First-principles data

Calculations on PdAu4In2 (space group Cmmm) with r2SCAN yield a theoretical VBM–CBM gap of 0.00 eV. With HSE06, we obtain for Cs3Sc3TiS8 (space group R-3m) a theoretical VBM–CBM gap of 1.92 eV. With GW (G₀W₀@r2SCAN), we obtain for Rb2SnCl6 (space group Fm-3m) a theoretical VBM–CBM gap of 5.37 eV. Measurements on it find an optical gap of 4.42 eV (powder, diffuse reflectance). With HSE06, we obtain for MgLu2SiSe6 (space group R-3) a theoretical VBM–CBM gap of 1.40 eV. With PBEsol, we obtain for FeMnNi3 (space group Imm2) a theoretical VBM–CBM gap of 0.00 eV. With HSE06, we obtain for Cd5S2Se2Te (space group C2/m) a theoretical VBM–CBM gap of 0.00 eV. With PBEsol, we obtain for 2H-SiC (-1.5% isotropic strain within the (11-20) plane) a theoretical VBM–CBM gap of 2.07 eV. As measured, unstrained SiC (2H, P63mc) has a band gap of 3.33 eV. With GW (G₀W₀@r2SCAN), we obtain for thortveitite-type Cd2As2O7 (start: r²SCAN) a theoretical VBM–CBM gap of 4.47 eV. With HSE06, we obtain for Ag2CdGeTe2Se2 (space group C2) a theoretical VBM–CBM gap of 0.80 eV. Calculations on CuFeICl3 (space group P1) with HSE06 yield a theoretical VBM–CBM gap of 1.96 eV. With HSE06, we obtain for ordered Mg0.5Zn0.5SiP2 (space group I-4) a theoretical VBM–CBM gap of 2.02 eV. Calculations on SrIn2(P2O7)2 (space group C2/c) with HSE06 yield a theoretical VBM–CBM gap of 5.85 eV. Calculations on W3Pb (space group Pm-3n) (ε_biax = +1.5% in the (111) plane, all other strains zero) with LDA yield a theoretical VBM–CBM gap of 0.00 eV. With PBEsol+SOC, we obtain for RbSnP (space group P3m1) a theoretical VBM–CBM gap of 0.56 eV. Calculations on Zr2VAl3 (space group R-3m) (-2.4% uniaxial strain along [0001]) with HSE12s yield a theoretical VBM–CBM gap of 0.00 eV. Calculations on Sn2Ta2O7 (space group C2/m) (+3% isotropic strain within the (001) plane) with HSE06 yield a theoretical VBM–CBM gap of 2.76 eV.